First-principles data

At the r²SCAN level, orthorhombic VRhIr4 (Cmmm) shows a bulk modulus K of 340 GPa.
According to r²SCAN, the (10-11) face of hexagonal SrNi2Al9 (P6/mmm) (no spin) has a WF of 3.68 eV.
According to DD-PBE0, fergusonite LaNbO4 (C2/c) (-2.4% biaxial strain in the (001) plane) has a theoretical smallest direct gap of 5.842 eV. Experimentally, LaNbO4 (C2/c) has an optical gap of 4.35 eV (from a fit that allows for excitons, at an unstated temperature, by diffuse reflectance, on a powder).
According to r²SCAN, rhombohedral Zr6SnN (R-3) has an electric field gradient Vzz at N of 0.77 ×10²¹ V/m², an EFG asymmetry (N) of 0.00, a N NQCC (absolute value) of 0.380 MHz and a highest N NQR frequency of 0.285 MHz.
At the r2SCAN+rVV10 level, TmAgTe2 (P-421m) shows an average phonon frequency of the Ag atoms of 71 cm⁻¹, an average phonon frequency of the Tm atoms of 91 cm⁻¹ and an average phonon frequency of the Te atoms of 108 cm⁻¹.
According to r²SCAN, rhombohedral Y8CN3 (R-3m) has a theoretical Eg of 0.00 eV.
At the r²SCAN level, hexagonal HfTiGe (P-62m) shows an electronic DOS at the Fermi energy of 0.45 per eV per atom.
According to r2SCAN+rVV10 with HSE06 band edges, the point defect Pd_i in orthorhombic BaPdS2 (Cmcm) (in the growth that favours it most) (remark: further charges may be stable) has a formation energy at the VBM for charge state +2 of 0.17 eV, a formation energy at the VBM for charge state +1 of 1.17 eV and a formation energy at the VBM for charge state 0 of 0.86 eV.
According to r²SCAN, orthorhombic Cu2FeGeS4 (Pmn2_1) has a germanium 4p occupation number per atom of 2.2, a sulfur 3p occupation number per atom of 4.8 and an occupied S 3p band center relative to the valence band maximum of -4.25 eV.
At the r²SCAN level, Pd2ZrO6 (P-31m) shows an ε(0) of 22.9.
According to r2SCAN+D4, Na3MoO4Cl (P4/nmm) has a heat of formation of -2.23 eV atom⁻¹.
According to HISS, the (110) face of tetragonal Nb5Pd4Au (P4/mmm) (5.9 Å film) has an electronic DOS in a window of about ±0.2 eV centered on the Fermi energy of 0.641 states/eV per atom.